Simulation summary

crystal & symmetry & system & theory & remark & result & measured \\
\hline
monoclinic UK₂Te₂Se & C2/m & - & r²SCAN+rVV10 & - & calculated band gap with spin-orbit coupling 0.08 eV & - \\
BiNi$_2$SbO$_6$ & No. 146 & - & r²SCAN+U & - & elastic constant (C15) 11.3 GPa & - \\
LaYMn$_2$Si$_2$C & No. 8 & - & r²SCAN & - & shear modulus 65.8 GPa; Young's modulus 159 GPa; Poisson ratio 0.21; density 5.44 g/cm³; hydrostatic bulk modulus 89.9 GPa; universal anisotropy index 0.45 & - \\
Ba3HfV2O9 & C2 & at 600 K & r²SCAN+U & - & frequency below which heat is carried (50%) 63 cm-1; frequency below which heat is carried (90%) 231 cm-1 & - \\
Ca2In3 & Fdd2 & - & MACE-MPA-0 (machine-learned potential) & - & energy of formation -0.42 eV/atom & - \\
La2Zn12Al5 & R-3m & - & r²SCAN & - & plasma frequency 4.18 eV; rms Fermi velocity 5.74 ×10⁵ m/s; resistivity times mean free path 17.6 ×10⁻¹⁶ Ω m²; lowest plasma frequency 4.13 eV; highest plasma frequency 4.29 eV; resistivity times mean free path along best axis 16.5 ×10⁻¹⁶ Ω m² & - \\
orthorhombic Ag$_2$SO$_4$ & No. 70 & - & LAK & - & volume 14.1 Å³/atom & volume = 13.40 Å³/atom (diffraction) \\
Sc$_6$PoO$_{12}$ & No. 148 & - & r²SCAN & - & calculated least direct gap 2.37 eV; calculated band gap with spin-orbit coupling 2.41 eV & - \\
magnesium zinc oxide Mg$_2$ZnO$_3$ & No. 36 & Ce incorporated on the Zn sublattice & r²SCAN with HSE06 band edges & further charges may be stable & transition level above valence band (+2/+1) 2.15 eV; transition level below conduction band (+2/+1) 2.15 eV & - \\
La-Pt-In compound LaPt$_2$In$_2$ & No. 139 & - & r²SCAN & - & permittivity at 633 nm (ε1) -3.1; permittivity at 633 nm (ε2) 8.9 & - \\
strontium magnesium tin nitride SrMg$_3$SnN$_4$ & No. 8 & +2.25% isotropic strain within the (001) plane & r²SCAN & - & lowest optical phonon at the zone centre (negative if imaginary) 61.13 cm⁻¹ & - \\
Cs-Rb-Tl-Bi compound CsRbTlBi & No. 44 & - & r²SCAN+rVV10 & - & mean Bader charge (Cs) 0.66 e; mean Bader charge (Rb) 0.72 e; mean Bader charge (Tl) -0.28 e; mean Bader charge (Bi) -1.09 e & - \\
magnesium palladium phosphide MgPd$_5$P & No. 123 & dilute Pt impurity & r²SCAN & it replaces Pd; with a chemical potential of -0.49 eV for the replaced atom & heat of solution from its element -0.60 eV & - \\
C$_{10}$H$_4$Br$_4$N$_2$ & No. 9 & - & HSE & - & calculated band gap 4.18 eV & - \\
barium iridium silicide BaIr$_2$Si$_2$ & No. 14 & dilute Ga impurity & r²SCAN & it replaces Si; with a chemical potential of -1.85 eV for the replaced atom & heat of solution from its element -1.08 eV & - \\
Sr3FeNb2O9 & P-3m1 & - & GGA-PBEsol & - & energy of formation -2.75 eV/atom & - \\
Y$_3$RhPt$_2$InGe$_2$ & No. 38 & - & r²SCAN & - & permittivity at 633 nm (ε1) 6.8; permittivity at 633 nm (ε2) 18 & - \\
Al2VCl8 & C2/c & at 300 K & r²SCAN+U+rVV10 & - & frequency below which heat is carried (50%) 33 cm-1; frequency below which heat is carried (90%) 159 cm-1 & - \\
copper magnesium bromide Cu$_2$MgBr$_4$ & No. 121 & - & strained cells' levels (r²SCAN, without spin-orbit coupling) & - & electrons' deformation potential 2.3 eV & - \\
rutile PdO$_2$ & - & - & HSE & - & volume 10.4 Å³/atom & - \\
Ti-Cu-Al compound TiCu$_2$Al & No. 194 & - & PET-OMat-S (machine-learned potential) & - & shear modulus (Hill average) 69.33 GPa; Young's modulus (Hill average) 176.4 GPa; elastic constant C11 227.6 GPa; elastic constant C12 95.82 GPa; elastic constant C13 66.25 GPa; elastic constant C33 248.6 GPa & - \\
VH$_4$O$_2$Cl$_2$ & No. 12 & neutral native Cl interstitial, cell size N$_{atoms}$ = 45 & r²SCAN & not the ground state & calculated widest gap near the Fermi level 1.990 eV; calculated gap between filled and empty levels 0.000 eV & - \\
VPt$_3$Se$_6$Te$_2$ & No. 156 & -1% uniaxial strain parallel to [11$\bar{2}$0] & HSE06+D3(BJ) & - & net moment 0.14 μB/atom & - \\
strontium copper bismuth antimonide Sr$_2$Cu$_4$BiSb$_3$ & No. 115 & - & r²SCAN & - & mean Bader basin volume (Sr) 19.8 Å³; mean Bader basin volume (Cu) 17.1 Å³; mean Bader basin volume (Bi) 29.5 Å³; mean Bader basin volume (Sb) 30.8 Å³ & - \\